In experiments on Al0.5Ga0.5N (alloy, P63mc), the electron mobility is 74 cm²/(V s) (film, 4.4e+18 carriers per cm³, n-type, Si-In co-doped). In experiments on Al0.5Ga0.5N (alloy, wurtzite, P63mc), the hole mobility is 2.7 cm²/(V s) (film, 2.2e+17 carriers per cm³, p-type, Mg-doped, on AlN/sapphire template). According to PBEsol on HSE06 bands+SOC, GaAlN2 in R3m (-1% uniaxial deformation along [1-100]) has a direction-averaged μ_e at 300 K of 1313 cm²/(V s), an electron mobility parallel to the applied stress at 300 K of 1236 cm²/(V s), a mean transverse electron mobility (⊥ to the loading axis, 300 K) of 1351 cm²/(V s), a p-type carrier mobility at 300 K (orientational average) of 84.87 cm²/(V s), a μ_h along the stress axis at 300 K of 179.2 cm²/(V s) and an average hole mobility perpendicular to the stress at 300 K of 37.69 cm²/(V s).

According to PBEsol on HSE06 bands+SOC, NaCl-type magnesium selenide (shear strain of +3.6% between the [110] and [001] directions) has a direction-averaged μ_e at 300 K of 144.2 cm²/(V s) and a p-type carrier mobility at 300 K (orientational average) of 42.55 cm²/(V s).

According to PBEsol on HSE06 bands+SOC, Zn2STe in P-4m2 has a direction-averaged μ_e at 300 K of 526.4 cm²/(V s), an electron mobility (⊥ c, 300 K) of 503.8 cm²/(V s), a μ_e,∥c (300 K) of 571.7 cm²/(V s), a mean mobility of electrons parallel to the strained plane at T = 300 K of 503.8 cm²/(V s), a μ_e at 300 K (⊥ strained plane) of 571.7 cm²/(V s) and a p-type carrier mobility at 300 K (orientational average) of 183.8 cm²/(V s).

According to PBEsol on HSE06 bands+SOC, MgZnO2 in P4/mmm (remark: doubtful) has a direction-averaged μ_e at 300 K of 314.6 cm²/(V s), an electron mobility (⊥ c, 300 K) of 313.5 cm²/(V s) and a μ_e,∥c (300 K) of 316.8 cm²/(V s).

At the PBEsol on HSE06 bands+SOC level, SrGaGeH in P3m1 shows a direction-averaged μ_e at 300 K of 218.8 cm²/(V s), an electron mobility (⊥ c, 300 K) of 294.0 cm²/(V s), a μ_e,∥c (300 K) of 68.46 cm²/(V s), a p-type carrier mobility at 300 K (orientational average) of 358.8 cm²/(V s), an in-plane (ab) hole mobility at 300 K of 435.5 cm²/(V s) and a μ_h along c at 300 K of 205.4 cm²/(V s).

According to PBEsol on HSE06 bands+SOC, AlBP2 in P3m1 has a direction-averaged μ_e at 300 K of 618.7 cm²/(V s), an electron mobility (⊥ c, 300 K) of 557.6 cm²/(V s), a μ_e,∥c (300 K) of 740.8 cm²/(V s), a p-type carrier mobility at 300 K (orientational average) of 285.1 cm²/(V s), an in-plane (ab) hole mobility at 300 K of 350.8 cm²/(V s) and a μ_h along c at 300 K of 153.6 cm²/(V s).

At the PBEsol on HSE06 bands+SOC level, AlBNP in P3m1 (+1% uniaxial deformation along [11-20]) shows a direction-averaged μ_e at 300 K of 336.4 cm²/(V s), an electron mobility parallel to the applied stress at 300 K of 272.6 cm²/(V s), a mean transverse electron mobility (⊥ to the loading axis, 300 K) of 368.3 cm²/(V s), a p-type carrier mobility at 300 K (orientational average) of 235.9 cm²/(V s), a μ_h along the stress axis at 300 K of 210.9 cm²/(V s) and an average hole mobility perpendicular to the stress at 300 K of 248.5 cm²/(V s).

In the lab, ZnSe (F-43m) shows a hole mobility of 28 cm²/(V s) (300 K, undoped). In the lab, unstrained ZnSe (F-43m) shows an electron mobility of 400 cm²/(V s) (295 K, drift mobility, time of flight). According to PBEsol on HSE06 bands+SOC, zinc selenide (under biaxial strain of -2.4% in the (001) plane) has a direction-averaged μ_e at 300 K of 832.6 cm²/(V s), a mean mobility of electrons parallel to the strained plane at T = 300 K of 834.0 cm²/(V s), a μ_e at 300 K (⊥ strained plane) of 830.0 cm²/(V s), a p-type carrier mobility at 300 K (orientational average) of 117.0 cm²/(V s), a μ_p (∥ strained plane, avg., 300 K) of 131.4 cm²/(V s) and a p-type carrier mobility at 300 K, perpendicular to the plane of applied strain of 87.97 cm²/(V s).

Experimentally, AlP (F-43m) has an electron mobility of 80 cm²/(V s) (zincblende, 300 K, high purity). According to PBEsol on HSE06 bands+SOC, cubic aluminum phosphide has a direction-averaged μ_e at 300 K of 517.2 cm²/(V s) and a p-type carrier mobility at 300 K (orientational average) of 96.16 cm²/(V s).

According to PBEsol on HSE06 bands+SOC, GaAl2BN4 in I-42m (under biaxial strain of -0.8% in the (100) plane) has a direction-averaged μ_e at 300 K of 623.1 cm²/(V s), a mean mobility of electrons parallel to the strained plane at T = 300 K of 565.1 cm²/(V s), a μ_e at 300 K (⊥ strained plane) of 739.1 cm²/(V s), a p-type carrier mobility at 300 K (orientational average) of 60.14 cm²/(V s), a μ_p (∥ strained plane, avg., 300 K) of 63.93 cm²/(V s) and a p-type carrier mobility at 300 K, perpendicular to the plane of applied strain of 52.55 cm²/(V s).

At the PBEsol on HSE06 bands+SOC level, ScInN2 in P3m1 shows a direction-averaged μ_e at 300 K of 605.5 cm²/(V s), an electron mobility (⊥ c, 300 K) of 742.4 cm²/(V s), a μ_e,∥c (300 K) of 331.7 cm²/(V s), a mean mobility of electrons parallel to the strained plane at T = 300 K of 742.4 cm²/(V s), a μ_e at 300 K (⊥ strained plane) of 331.7 cm²/(V s) and a p-type carrier mobility at 300 K (orientational average) of 16.52 cm²/(V s).

According to PBEsol on HSE06 bands+SOC, antifluorite lithium telluride (+1.2% uniaxial deformation along [111]) has a direction-averaged μ_e at 300 K of 119.8 cm²/(V s), an electron mobility parallel to the applied stress at 300 K of 119.1 cm²/(V s), a mean transverse electron mobility (⊥ to the loading axis, 300 K) of 120.2 cm²/(V s), a p-type carrier mobility at 300 K (orientational average) of 50.15 cm²/(V s), a μ_h along the stress axis at 300 K of 30.54 cm²/(V s) and an average hole mobility perpendicular to the stress at 300 K of 59.95 cm²/(V s).